Sn2Si3C4Ge in P3m1, trigonal, ε_[11-20] = -0.5%, uniaxial; PBEsol (remark: without LO-TO splitting); highest zone-center phonon: 803 cm-1
RhTeBr in P3m1, trigonal; LDA+SOC (remark: without LO-TO splitting); highest zone-center phonon: 246 cm-1
monoclinic potassium hexafluoroyttrate; r²SCAN (remark: without LO-TO splitting); highest zone-center phonon: 464 cm-1
BaSrBi2S5 in Cm, +1.2% shear strain between [100] and [010]; PBEsol (remark: without LO-TO splitting); highest zone-center phonon: 271 cm-1
NaCaLuF6 in P3; SevenNet-0 (machine-learned potential) (remark: without LO-TO splitting); highest zone-center phonon: 418 cm-1
PdPtNi2GeSi in P4mm, tetragonal; MACE-MPA-0 (machine-learned potential) (remark: without LO-TO splitting); highest zone-center phonon: 391 cm-1
PdGa5 in I4/mcm, tetragonal; r²SCAN (remark: without LO-TO splitting); highest zone-center phonon: 264 cm-1
Ba3CaSb2O9 in P-3m1, trigonal; r²SCAN (remark: without LO-TO splitting); highest zone-center phonon: 772 cm-1
delafossite ScCuO2 in R-3m; PBEsol (remark: without LO-TO splitting); highest zone-center phonon: 693 cm-1
Sn4SSe2Te in P4/mmm, tetragonal; MACE-MPA-0 (machine-learned potential) (remark: without LO-TO splitting); highest zone-center phonon: 182 cm-1
Na2MgSnSe4 in I-4, tetragonal; r2SCAN+D3(BJ)-ATM (remark: without LO-TO splitting); highest zone-center phonon: 306 cm-1
CdPb5Se6 in C2/m, monoclinic; PBEsol (remark: without LO-TO splitting); highest zone-center phonon: 149 cm-1
GaAl5NAs5 in P3m1, trigonal; HSE06 (remark: without LO-TO splitting); highest zone-center phonon: 737 cm-1
Hg2Zn3S4Te in R3m, rhombohedral; PBEsol (remark: without LO-TO splitting); highest zone-center phonon: 326 cm-1
Co2NiAgAl4 in Pmm2, orthorhombic; r²SCAN (remark: doubtful; without LO-TO splitting); highest zone-center phonon: 375 cm-1
NiCu3In2 in P-3m1, trigonal, +1.2% isotropic strain within the (10-10) plane; PBEsol (remark: without LO-TO splitting); highest zone-center phonon: 200 cm-1
PbHgS2 in Pmn21, orthorhombic, under an applied pressure of 1 GPa; MACE-MPA-0 (machine-learned potential) (remark: without LO-TO splitting); highest zone-center phonon: 266 cm-1
C5H3N3 in P212121, orthorhombic; r2SCAN+rVV10 (remark: without LO-TO splitting); highest zone-center phonon: 3231 cm-1
Ba3La3AlGa2Si3 in C2, monoclinic, fixed Ca3La3AlGa2Si3 cell; PBEsol (remark: without LO-TO splitting); highest zone-center phonon: 377 cm-1
titanium nitride (TiN); HSE06 (remark: without LO-TO splitting); highest zone-center phonon: 550 cm-1
NaCuO in I4/mmm, tetragonal; r²SCAN (remark: without LO-TO splitting); highest zone-center phonon: 606 cm-1
Ba2Ir2Al7Sn in P2/m, monoclinic; MACE-MPA-0 (machine-learned potential) (remark: without LO-TO splitting); highest zone-center phonon: 439 cm-1
CoRhAl in P3m1; PET-OMat-S (machine-learned potential) (remark: without LO-TO splitting); highest zone-center phonon: 373 cm-1
magnesium orthogermanate (Mg2GeO4) in Fddd, orthorhombic; MACE-MPA-0+D3(BJ) (machine-learned potential) (remark: without LO-TO splitting); highest zone-center phonon: 766 cm-1 [measured: Mg2GeO4 (Fd-3m): highest zone-centre phonon = 777 cm⁻¹ (powder, Raman)]
Pt2Mo-type VNi2 in Immm, orthorhombic, -1.6% isotropic strain within the (010) plane; r²SCAN (remark: without LO-TO splitting); highest zone-center phonon: 285 cm-1
Y4Al4O11 in P1, triclinic; r²SCAN (remark: without LO-TO splitting); highest zone-center phonon: 730 cm-1
MoAs2 in C2/m, -0.8% biaxial strain in the (001) plane; PET-MAD-S 1.6 (machine-learned potential) (remark: without LO-TO splitting); highest zone-center phonon: 276 cm-1
ScAlNAs in R3m, on the lattice of GaAlNAs; PBEsol (remark: without LO-TO splitting); highest zone-center phonon: 722 cm-1
Fe2Pd4CuPt in Cmmm, orthorhombic, under an applied pressure of 8 GPa; PBEsol (remark: without LO-TO splitting); highest zone-center phonon: 271 cm-1
Ba5Pt2O9 in P321, trigonal; r²SCAN (remark: without LO-TO splitting); highest zone-center phonon: 603 cm-1
Cs2PtI6 in Fm-3m; r2SCAN+rVV10 (remark: without LO-TO splitting); highest zone-center phonon: 177 cm-1 [measured: highest zone-centre phonon = 180 cm⁻¹ (powder, far-infrared ATR-FTIR)]
Sn3CoNi12 in P4/mmm, tetragonal; SevenNet-0 (machine-learned potential) (remark: without LO-TO splitting); highest zone-center phonon: 265 cm-1